Simulation summary

Within r2SCAN, MnPd4Zn3 (space group Pmmm) is found to have a formation enthalpy of -0.57 eV atom⁻¹.

Within r2SCAN, Fe2RhPd2Pt (space group Pmc21) is found to have a formation enthalpy of -0.21 eV atom⁻¹.

TiTa3V8 (space group P3m1) was studied in r2SCAN, where its formation enthalpy equals -0.08 eV atom⁻¹.

Within r2SCAN+U+rVV10, V3SBr6Cl (space group Cm) is found to have a formation enthalpy of -1.06 eV atom⁻¹.

Within r2SCAN, MgNb2O6 (space group C2/m) is found to have a formation enthalpy of -2.92 eV atom⁻¹. In the lab, MgNb2O6 (Pbcn) shows a formation enthalpy of -2576 kJ/mol (powder, DSC heat of reaction of MgO with Nb2O5).

Zr3Ge (space group Pm-3m) was studied in PET-MAD-S 1.6 (machine-learned potential), where its formation enthalpy equals -0.46 eV atom⁻¹.

Within r2SCAN+D4, Cr23C6 (space group Fm-3m) is found to have a formation enthalpy of 0.07 eV atom⁻¹. In the lab, Cr23C6 (Fm-3m) shows a formation enthalpy of -364.84 kJ/mol.

Within HSE06, Gd3Ag3Si2Ge (space group P-62m) is found to have a formation enthalpy of -0.63 eV atom⁻¹.